Simulation summary

compound	symmetry	theory	spin moment of Cr [μB]	experiment
AlB2-type CrB2	P6/mmm	LDA	0.53	ordered moment 0.5 μB (hexagonal C32 (AlB2-type), single crystal, for Cr, neutron scattering)
CrSi	P213	BLYP	0.54	-